formula	unit-cell volume (experimental) [Å³]
PuNi5 (CaZn5 type, P6/mmm, 6 atoms per cell, Ni-rich limit)	81
CrSBr (orthorhombic FeOCl-type, Pmmn, 6 atoms per cell, 160 K, Pmnm setting, neutron powder diffraction)	132
Ti3AlC (perovskite, Pm-3m, 5 atoms per cell)	72
ZnH4N2 (I41/acd, 224 atoms per cell, diffraction)	1960
Si3N4 (spinel-type high-pressure modification, Fd-3m, Z = 8)	463
KCrPO4F (Pna21, 64 atoms per cell, diffraction)	856
MnGa4 (cubic PtHg4 type, Im-3m, 10 atoms per cell, 300 K, powder X-ray diffraction)	175
La2GeS5 (P21/c, Z = 4, diffraction)	751
Co3Ti (Pm-3m, Z = 1, 295 K)	47
Nb3Ge (A15, Pm-3n, 8 atoms per cell)	135
Be2Ti (Cu2Mg type (C15), Fd-3m, Z = 8)	268
HoNi2B2C (I4/mmm, Z = 2, diffraction)	131
Ti3Ni3O (Fd-3m, 112 atoms per cell, diffraction)	1400
U2N2Se (hexagonal La2O3 type, P-3m1, 5 atoms per cell)	89
PrCuSb2 (P4/nmm, 8 atoms per cell, diffraction)	188
GeTe (rhombohedral, R3m, hexagonal axes, 6 atoms per cell)	161